cubic LuMg(100) deposited on tetragonal BaTiO3(100) | r2SCAN+rVV10 (remark: this method failed a lab check: work of separation) | work of separation: 3.03 J/m²
α-aluminum(III) oxide (space group R-3c), Na_{i} center, growth conditions most conducive to defect formation | r2SCAN with HSE06 band edges (remark: further charges may be stable) | formation energy with Fermi level at valence band top (charge +1): -0.47 eV
MoHfPaO6 (space group P-31c) | r2SCAN+U | electron mass (in the ab plane): 22 m_e | electron mass (along c): 33 m_e
hexagonal GaTe (space group P63/mmc), Be substituting for Ga, 25% Be | rVV10 | density of states within about 0.4 eV of the Fermi level: 0.249 states/eV per atom
SnSb11 (space group P3m1) | r2SCAN+rVV10 | nearest neighbours (Sn–Sb): 2.88 Å | nearest neighbours (Sb–Sb): 2.92 Å
SnCu4BaP2 (space group P4/mmm) | r2SCAN | interband ε2 (0.5 eV): 22 | interband ε2 (0.75 eV): 16 | interband ε2 (1 eV): 16 | interband ε2 (1.25 eV): 18 | interband ε2 (1.5 eV): 17 | interband ε2 (2 eV): 11
Ca4YIn5 (space group P4/mmm), (110) surface, 5.4 Å film | SevenNet-l3i5 (machine-learned potential) | surface energy: 0.48 J/m2
HfTe2S6 (space group C2/m) | r2SCAN+rVV10 (remark: has imaginary modes; without LO-TO splitting) | highest zone-center phonon: 320 cm-1
SrAcAgSe3 (space group P21/m) | r2SCAN+rVV10 | band centre from the valence band top (filled shells, Se 4p): -2.01 eV
ordered Mg0.6Hg0.4Se (space group C2) | r2SCANh | magnetic moment: 0.00 μB/atom
MoLiS2 (space group P-1) | r2SCAN with spin–orbit coupling (remark: The undoped crystal's own electrons and holes change the coefficient by 10 μV/K or more up to 10¹⁹ per cm³ at 900 K, and the second set's often at heavier doping and lower temperature too. Those values hang on the gap, and on giving electrons and holes the same relaxation time. r2SCAN usually makes a gap too narrow. HSE06 gives these bands a gap of 1.59 eV) | undoped Seebeck coefficient (600 K): -553 μV/K | undoped Seebeck coefficient (900 K): -300 μV/K
TaLi7O6 (space group R3), Ta_{Li} center, 3a (0, 0, 0) | r2SCAN with HSE06 band edges | transition level above valence band (+4/+3): 3.29 eV | transition level below conduction band (+4/+3): 2.80 eV | transition level above valence band (+3/+2): 3.64 eV | transition level below conduction band (+3/+2): 2.46 eV | transition level above valence band (+2/+1): 4.11 eV | transition level below conduction band (+2/+1): 1.99 eV
MoSe1.5S0.5 (space group P63/mmc), random alloy | HSE06 | calculated band gap: 1.41 eV
HfTi2Bi (space group P4/mmm) | r2SCAN | states at the Fermi level: 0.82 per eV per atom
Sn2Ag8Mg (space group C2/m), (110)-oriented surface, slab thickness = 3.9 Å | PBEsol | work function: 4.49 eV
SnCdLi2 (space group F-43m), 119Sn nuclear gamma resonance (NGR) spectrum | r2SCAN | isomer shift against CaSnO3 or SnO2 (Sn): 1.80 mm/s | quadrupole splitting (Sn): 0.00 mm/s
GaSbO3 (space group Cc) | r2SCAN shifted to the HSE06 gap | refractive index at 589 nm (along b): 2.03 | refractive index at 589 nm (at 51° from a): 2.03 | refractive index at 589 nm (at 29° from c): 2.11
BaFe2P4O14 (space group P-1), at T = 300 K | r2SCAN+U | lattice thermal conductivity (a): 3.2 W/(m K) | lattice thermal conductivity (b): 3.0 W/(m K) | lattice thermal conductivity (c): 3.1 W/(m K)
Zr4CrBi2 (space group I4/mcm) | r2SCAN | magnetisation: 0.001 T | spin polarisation at Fermi level: 50 %
berndtite (stannic sulfide) (space group P-3m1) | r2SCAN+rVV10 | energy above hull: 0.0 meV/atom | cohesive energy: 3.73 eV/atom | density: 4.39 g/cm³ | formation energy with spin-orbit coupling: -0.516 eV/atom [lab value: cohesive energy = 3.49 eV per atom (heats of formation), density = 4.46 g/cm³ (berndtite (beta)), formation enthalpy = -150 kJ/mol, or -0.53 eV/atom (298 K, thermochemical tables)]
θ-manganese mononitride (space group I4/mmm), +1.5% axial strain in the [110] direction | EV93 | magnetic moment: 0.00 μB/atom
GaZr6P2 (space group P-62m) | SevenNet-0 (machine-learned potential) | formation energy: -0.83 eV/atom
Pd12Cu3Ga (space group P4/mmm) | r2SCAN | electrons per atom (filled shells, Pd 4d): 9.3 | band centre from the Fermi level (filled shells, Pd 4d): -2.69 eV | electrons per atom (filled shells, Cu 3d): 9.8 | band centre from the Fermi level (filled shells, Cu 3d): -2.11 eV | electrons per atom (filled shells, Ga 4s): 1.2 | band centre from the Fermi level (filled shells, Ga 4s): -6.90 eV
CuAg2SiS2Se2 (space group C2) | r2SCAN | density: 5.091 g/cm³ | mean distance to the nearest neighbour: 2.285 Å | lattice constant a: 13.08 Å | lattice constant b: 5.376 Å | lattice constant c: 5.389 Å | β of the conventional cell: 114.3 °
ScYO2S (space group P4mm), conduction electrons | r2SCAN with spin–orbit coupling | highest power factor over relaxation time (300 K): 7.8 ×10¹⁰ W/(m K² s) | highest power factor over relaxation time (600 K): 26 ×10¹⁰ W/(m K² s) | highest power factor over relaxation time (900 K): 44 ×10¹⁰ W/(m K² s)
NiNbZr (space group P21/m) | r2SCAN | resistivity times mean free path along worst axis: 26.7 ×10⁻¹⁶ Ω m²
IrCr3Zr2 (space group Cmcm) | r2SCAN | Curie Weiss temperature: -1170 K
CsF3 (space group R-3m) | r2SCAN | electron effective mass: 2.80 m_e
La5Y3O12 (space group I212121) | r2SCAN | strongest infrared line: 302 cm-1 | strongest infrared line's intensity: 2444 km/mol | total infrared intensity: 17917 km/mol | highest polar longitudinal frequency: 568 cm-1
Mn3Sr4O8Cl2 (space group I4/mmm) | r2SCAN+U | field gradient Vzz (Cl): 0.37 ×10²¹ V/m² | field gradient's asymmetry (Cl): 0.00 | quadrupole coupling size (Cl): 0.727 MHz | highest NQR line (Cl): 0.363 MHz
Al2InAgO4 (space group P-6m2) | N12 (remark: doubtful: the gap is so narrow that the bands may be crossed or inverted) | calculated smallest direct gap: 0.067 eV
Ir2Ni5V2 (space group P-1) | r2SCAN | plasma frequency: 2.86 eV | rms Fermi velocity: 1.94 ×10⁵ m/s | resistivity times mean free path: 13.0 ×10⁻¹⁶ Ω m² | lowest plasma frequency: 2.43 eV | highest plasma frequency: 3.20 eV | resistivity times mean free path along best axis: 10.5 ×10⁻¹⁶ Ω m²